DFT results

| crystal | space group | functional | vibrational entropy S_vib at T = 50 K [J/(mol K)] | vibrational entropy S_vib at T = 100 K [J/(mol K)] | vibrational entropy S_vib at T = 200 K [J/(mol K)] | vibrational entropy S_vib at T = 298 K [J/(mol K)] | vibrational entropy S_vib at T = 600 K [J/(mol K)] | vibrational entropy S_vib at T = 1000 K [J/(mol K)] | experimental value |
|---|---|---|---|---|---|---|---|---|---|
| Sr2TiIrO6 | C2/m | r²SCAN | 15 | 59 | 149 | 223 | 378 | 500 | - |
| Gd2Ba2Si4O13 | C2/c | r²SCAN | 34 | 111 | 267 | 399 | 693 | 941 | - |
| C3H3F3NNaO3S | Pnma | r²SCAN+rVV10 | 45 | 108 | 212 | 290 | 464 | 620 | - |
| monoclinic FePO4 | - | r²SCAN+U | 6.6 | 25.2 | 65.4 | 100.2 | 180.0 | 249.6 | FePO4 (P3121): standard entropy = 122.2 J/(mol K) (298.15 K, PPMS calorimetry) |